Simulation summary

## Rh2GaPb [No. 194]
r2SCAN meta-GGA results
theoretical density: 11.53 g cm⁻³
energy of cohesion: 4.47 eV per atom
DOS(E_F): 0.28 per eV per atom

## CuInP2Se6 (copper indium selenophosphate) [No. 159]
r2SCAN+rVV10 results
formation energy per atom: -0.3 eV per atom

## Ir2GeSi [Pmc21], (110) surface
learned potential, on a structure that it relaxed and DFT didn't results
ΔE_ads of C* (MLFF energy, MLFF-optimised geometry): 3.23 eV
adsorption energy E_ads of CH3 (structure optimized and energy computed with a machine-learning interatomic potential): -0.10 eV
carbon adsorption energy minus CH3 adsorption energy, relaxed and evaluated with a machine-learning interatomic potential: 3.33 eV

## hcp lanthanum metal
r2SCAN meta-GGA results
cell volume per atom: 38 Å^3/atom
observed: La (Fm-3m): volume 37.03 Å³/atom (diffraction)

## Sc2Zr2NiC5 [Cm]
r2SCAN meta-GGA results
calculated E_gap: 0.0 eV

## Tl2PbGeI6 [No. 146]
r2SCAN meta-GGA results
formation energy per atom: -0.6 eV per atom

## CeNi3Cu2 [No. 191]
r2SCAN meta-GGA results
theoretical density: 8.73 g cm⁻³
energy of cohesion: 4.50 eV per atom
DOS(E_F): 1.09 per eV per atom

## AlBP2 [No. 160], under uniaxial strain of -0.8% in the [0001] direction
DFT (PBEsol) results
strain averaged over the two transverse directions: 0.177 %